Calculated properties

formula & symmetry & case & method & remark & highest zone-center phonon [cm⁻¹] & experiment \\
\hline
Ag2PtF6 & R-3 & - & r2SCAN+rVV10 & without LO-TO splitting & 576 & - \\
FeSi (iron monosilicide) & Pm-3m & P = 9 GPa & PET-OMAD-S (machine-learned potential) & without LO-TO splitting & 354 & FeSi (cubic, P213) at ambient pressure: highest zone-centre phonon = 466 cm⁻¹ (single crystal, 20 K, infrared reflectivity with Kramers-Kronig analysis) \\
TiZrS2Se2 & P-3m1 & at 6 GPa & rVV10 & without LO-TO splitting & 358 & - \\
BiNbO4 (bismuth niobate) & C2 & - & r2SCAN & has imaginary modes; without LO-TO splitting & 732 & BiNbO4 (Pnna): highest zone-centre phonon = 894 cm⁻¹ (powder, Raman scattering at room temperature) \\
In2AlAs2P & Cm & - & PET-OMat-S (machine-learned potential) & without LO-TO splitting & 396 & - \\
L12 MnPt3 & - & - & PBEsol & without LO-TO splitting & 210 & - \\
TiV2Mo & Immm & - & MACE-MPA-0 (machine-learned potential) & without LO-TO splitting & 290 & - \\
ordered InAs0.4Sb0.6 & Imm2 & - & PET-OMAD-S (machine-learned potential) & without LO-TO splitting & 210 & - \\
ordered In0.5Al0.5P0.5Sb0.5 & P-4m2 & - & LDA & without LO-TO splitting & 379 & - \\
C26H12Se8 & P-1 & - & PET-MAD-S 1.6+D3(BJ) (machine-learned potential) & without LO-TO splitting & 3223 & - \\
CSi9 & I-4 & - & PBEsol & without LO-TO splitting & 695 & - \\
TiSn(BO3)2 & R-3 & - & r2SCAN & has imaginary modes; without LO-TO splitting & 1222 & - \\